Simulation summary

When Li3AuS2 (#72) (at 300 K) is calculated with r2SCAN meta-GGA, the lattice thermal conductivity is 3.2 W/(m K), the isotopically pure lattice thermal conductivity is 3.2 W/(m K), the lattice thermal conductivity in 100 nm grains is 2.0 W/(m K), the lattice thermal diffusivity is 1.5 mm²/s, the isochoric heat capacity is 2.14 MJ/(m³ K) and the heat capacity weighted anharmonic linewidth percent of frequency is 3.5.

We ran r2SCAN meta-GGA on YZnPO (#166) and found that its strongest Raman line is 86 cm-1, its strongest Raman line percent of area is 33, its strongest Raman line efficiency is 550 ×10⁻⁹ per cm per sr, its total Raman efficiency is 1700 ×10⁻⁹ per cm per sr and its mean electronic permittivity is 7.65.

When RbPrSe2 (R-3m) is calculated with DFT (PBEsol), the volume is 31.5 Å³ per atom. Experimentally, it has a volume of 32.34 Å³/atom (153 K, diffraction).

We ran r2SCAN meta-GGA on V6IrSi (#200) (remark: metallic, and in good metals electrons carry most of the heat) and found that its electronic thermal conductivity by Wiedemann Franz at 300 K is 8.0 W/(m K), its bulk over shear modulus is 2.03, its longitudinal sound speed is 6.76 km/s, its transverse sound speed is 3.69 km/s, its mean sound speed is 4.11 km/s, its Debye temperature is 519 K and its minimum lattice thermal conductivity is 1.4 W/(m K).

When K4Li2Ba3Mg3H18 (#164) (site: Ba1) is calculated with PBEsol ΔSCF, scaled to measurement, the estimated energy of Ce³⁺'s lowest 4f-5d absorption is 2.18 eV.

When Nd(BF4)3 (P63/m) is calculated with r2SCAN meta-GGA, the electron mass (in the ab plane) is 7.3 m_e and the electron mass (along c) is 2.4 m_e.

We ran r2SCAN meta-GGA on amorphous 38SiO2·38TiO2·24HfO2 (remark: a learned potential made the glass) and found that its static dielectric constant is 12.468.

We ran r2SCAN meta-GGA on YMg4Ru (#65) and found that its plasma frequency is 3.21 eV, its rms Fermi velocity is 4.32 ×10⁵ m/s, its resistivity times mean free path is 22.1 ×10⁻¹⁶ Ω m², its lowest plasma frequency is 2.62 eV, its highest plasma frequency is 3.83 eV and its resistivity times mean free path along best axis is 16.9 ×10⁻¹⁶ Ω m².

When the (010) surface of In3Al2As4Sb (#44) (4.3 Å film) is calculated with DFT (PBEsol), the surface ionization energy is 4.81 eV.

We ran r2SCAN meta-GGA on Y5PtCu4 (#123) and found that its volume is 20.9 Å³ per atom.

When I41/amd TiO2(112) on P21/c La2Si2O7(011) is calculated with r²SCAN+rVV10 with HSE06 band edges, the valence offset (film less substrate) is -2.09 eV and the conduction offset (film less substrate) is -5.44 eV.

When TaZrVN3 (#174) is calculated with r²SCAN+SOC, the density of states within about 0.2 eV of the Fermi level is 0.355 states/eV per atom.

When silicon clathrate VIII is calculated with r2SCAN meta-GGA, the nearest neighbours (Si–Si) is 2.34 Å.

We ran PBEsol+SOC on Ca2MoInN (P4/mmm) and found that its net magnetic moment is 0.23 μB per atom.

We ran r2SCAN meta-GGA on RbNa2BO3 (Pmmn) and found that its electron Frohlich coupling is 3.02, its electron polaron binding is 146 meV, its electron polaron mass is 0.88 m_e, its hole Frohlich coupling is 7.60 and its mean longitudinal polar phonon is 46 meV.

When CaPt5Si2 (#71) is calculated with r2SCAN meta-GGA, the plasma frequency is 4.25 eV, the rms Fermi velocity is 6.18 ×10⁵ m/s, the resistivity times mean free path is 17.6 ×10⁻¹⁶ Ω m², the lowest plasma frequency is 3.31 eV, the highest plasma frequency is 5.68 eV and the resistivity times mean free path along best axis is 9.64 ×10⁻¹⁶ Ω m².

When inverse perovskite Sr3GeO (#62) is calculated with r2SCAN meta-GGA, the strain at the best simple match to GaN(0001) is 22.7 %.

When an InAs(100)/CuInTe2(001) junction, fit 2 is calculated with r²SCAN+rVV10 with HSE06 band edges (remark: not checked against measurements), the valence offset (film less substrate) is -0.48 eV and the conduction offset (film less substrate) is -1.02 eV.

When Pd7Bi2Se2 (#12) is calculated with r2SCAN meta-GGA, the states at the Fermi level is 0.38 per eV per atom.

When Mg2Si (Fm-3m) (-1% biaxial strain in the (111) plane) is calculated with PBEsol on HSE06 bands + spin-orbit coupling, the electron mobility at 300 K (mean over directions) is 572.9 cm²/(V s), the electron mobility at 300 K (in the strained plane, on average) is 504.7 cm²/(V s), the electron mobility at 300 K (normal to the strained plane) is 709.3 cm²/(V s), the hole mobility at 300 K (mean over directions) is 196.2 cm²/(V s), the hole mobility at 300 K (in the strained plane, on average) is 253.6 cm²/(V s) and the hole mobility at 300 K (normal to the strained plane) is 81.49 cm²/(V s). Experiment gives unstrained Mg2Si (Fm-3m) an electron mobility of 400 cm²/(V s) (298 K). Experiment gives unstrained Mg2Si (antifluorite, Fm-3m) a hole mobility of 70 cm²/(V s) (298 K).

We ran r²SCAN with HSE06 band edges on Ti vacancy in Mg4TiN4 (P-1) and found that its transition level above valence band (+4/+2) is 0.96 eV, its transition level below conduction band (+4/+2) is 1.82 eV, its transition level above valence band (+2/+1) is 1.26 eV and its transition level below conduction band (+2/+1) is 1.52 eV.

We ran r2SCAN meta-GGA on YScTeO6 (#163) (at 600 K) and found that its frequency below which heat is carried (50%) is 73 cm-1 and its frequency below which heat is carried (90%) is 183 cm-1.

We ran r2SCAN meta-GGA on SrMgAg4Sn2 (#166) and found that its plasma frequency is 4.66 eV, its rms Fermi velocity is 8.59 ×10⁵ m/s, its resistivity times mean free path is 20.1 ×10⁻¹⁶ Ω m², its lowest plasma frequency is 3.27 eV, its highest plasma frequency is 5.22 eV and its resistivity times mean free path along best axis is 16.9 ×10⁻¹⁶ Ω m².

When Cs2KGdI6 (Fm-3m) is calculated with r²SCAN+rVV10, the energy above hull is 49 meV/atom, the cohesive energy is 3.23 eV/atom, the density is 4.10 g/cm³ and the formation energy with spin-orbit coupling is -1.669 eV/atom.

When Zr7In3N2 (#65) is calculated with r2SCAN meta-GGA, the field gradient Vzz (N) is 2.26 ×10²¹ V/m², the field gradient's asymmetry (N) is 0.17, the quadrupole coupling size (N) is 1.12 MHz and the highest NQR line (N) is 0.885 MHz.

We ran r2SCAN meta-GGA on Ta4FeRh (P4/mcc) and found that its states at the Fermi level per eV per atom of its element (Ta 5d) is 0.67, its states at the Fermi level per eV per atom of its element (Fe 3d) is 0.55 and its states at the Fermi level per eV per atom of its element (Rh 4d) is 0.24.

We ran r2SCAN meta-GGA on Ti6ZnSn (P-6m2) and found that its states at the Fermi level is 0.44 per eV per atom.

We ran HSE06 hybrid DFT on In2Ga2AsP3 (R3m) and found that its theoretical band gap is 0.74 eV.

We ran r2SCAN meta-GGA on Zr3NiRhPtAl3 (#174) and found that its reflectance (450 nm) is 52 %, its reflectance (550 nm) is 58 %, its reflectance (633 nm) is 56 % and its reflectance (650 nm) is 56 %.

When Fe3Co4Rh (#127) is calculated with r2SCAN meta-GGA, the net magnetic moment is 2.20 μB per atom.

When electron transport in palladium selenite (#11) is calculated with HSE06 + spin-orbit coupling, the highest power factor over relaxation time (300 K) is 10 ×10¹⁰ W/(m K² s), the highest power factor over relaxation time (600 K) is 28 ×10¹⁰ W/(m K² s) and the highest power factor over relaxation time (900 K) is 41 ×10¹⁰ W/(m K² s).

We ran PBEsol+DMFT on Mg13Mn (C2/m) (remark: not the ground state) and found that its largest lasting moment of a d shell in the paramagnet is 3.019 μB and its largest instantaneous moment of a d shell is 3.210 μB.